crystal; space group; case; functional; remark; result; experiment
PtRhW; P4/nmm, no. 129; with the lattice vectors of WPtCu; DFT-PBEsol; -; mean density of states in a window of roughly ±0.2 eV centred on EF 1.174 states/eV per atom; -
IrRh6In; P4/mmm; -1.5% uniaxial strain along [001]; DFT-PBEsol; -; "mean density of states in a window of roughly ±0.2 eV centred on EF 0.882 states/eV per atom; E_strain 2.716 meV/atom; uniaxial stress (tension positive) -4.013 GPa"; -
Al₄AuPd; -; thin (101)-oriented layer, parent-cubic {111} orientation, thickness of about 14 Å, with replacement of the outermost aluminum by indium; DFT-PBEsol; -; mean density of states in a window of roughly ±0.2 eV centred on EF 0.383 states/eV per atom; -
PtNi; Pmmn; +2% uniaxial strain along [001], other dimensions held; DFT-PBEsol; -; "mean density of states in a window of roughly ±0.2 eV centred on EF 1.570 states/eV per atom; spin polarization near the Fermi level -58.08 %; largest local magnetic moment (spin contribution) 0.748 μB; E_MCA (positive: easy axis, negative: easy plane) 0.572 meV/atom; magnetocrystalline anisotropy energy per unit volume (positive values favor an easy axis) 6.944 MJ/m³; orbital contribution to the magnetic moment of the most magnetic element 0.026 μB"; unstrained Ni0.5Pt0.5 (alloy, Fm-3m): ordered moment 0.28 μB (for Ni, magnetic diffuse neutron scattering)
LaFeO₃ (lanthanum orthoferrite); Imma, no. 74; +0.8% equibiaxial strain in (001); DFT-r2SCAN; -; "mean density of states in a window of roughly ±0.2 eV centred on EF 0.150 states/eV per atom; spin polarization near the Fermi level -28.67 %; largest local magnetic moment (spin contribution) 4.048 μB; E_strain 1.247 meV/atom; average in-plane normal stress (+ tensile, − compressive) 2.187 GPa"; unstrained LaFeO3 (Pnma): ordered moment 3.77 μB (powder, for Fe, time-of-flight neutron diffraction)
AlIrLu; P-62m, no. 189; -; HISS; -; mean density of states in a window of roughly ±0.2 eV centred on EF 0.424 states/eV per atom; -
beta-tungsten diphosphide; -; +2% (100) biaxial strain, out-of-plane dimension fixed; mTASK; -; mean density of states in a window of roughly ±0.2 eV centred on EF 0.147 states/eV per atom; -
Ag₂Cu₃Ru; P3m1, no. 156; +2.4% (0001) biaxial strain, out-of-plane dimension fixed; DFT-r2SCAN; -; "mean density of states in a window of roughly ±0.2 eV centred on EF 0.454 states/eV per atom; spin polarization near the Fermi level -12.85 %"; -
Nb3Te; Pm-3n; -; MS-B86bl; -; mean density of states in a window of roughly ±0.2 eV centred on EF 0.506 states/eV per atom; -
Hf₂S₃Te; P3m1, no. 156; with the lattice vectors of Pt₂S₃Te; HSE06+D3(BJ); doubtful: it relaxed to a cell whose proportions differ from the given one's by over 8%; mean density of states in a window of roughly ±0.2 eV centred on EF 0.156 states/eV per atom; -
B₄Rh₂Ta; Immm, no. 71; +1.5% [001] uniaxial strain; DFT (LDA); -; "mean density of states in a window of roughly ±0.2 eV centred on EF 0.224 states/eV per atom; E_strain 2.890 meV/atom; uniaxial stress (tension positive) 6.684 GPa"; -
Ni₂Si₃V; P-4m2, no. 115; -; DFT (LDA); -; mean density of states in a window of roughly ±0.2 eV centred on EF 0.709 states/eV per atom; -
HfSe₃TeZr; P3m1, no. 156; -; rVV10; -; mean density of states in a window of roughly ±0.2 eV centred on EF 0.200 states/eV per atom; -
Ta3Ga; Pm-3n; -; AM05; -; mean density of states in a window of roughly ±0.2 eV centred on EF 1.401 states/eV per atom; -
Ag₄Au₅Mn; P2/m, no. 10; -; r2SCAN+rVV10; not the ground state; "mean density of states in a window of roughly ±0.2 eV centred on EF 0.277 states/eV per atom; spin polarization near the Fermi level -13.66 %; largest local magnetic moment (spin contribution) 4.316 μB"; -
Cr₄Nb₅; I4/mmm, no. 139; -; SOGGA; -; mean density of states in a window of roughly ±0.2 eV centred on EF 0.837 states/eV per atom; -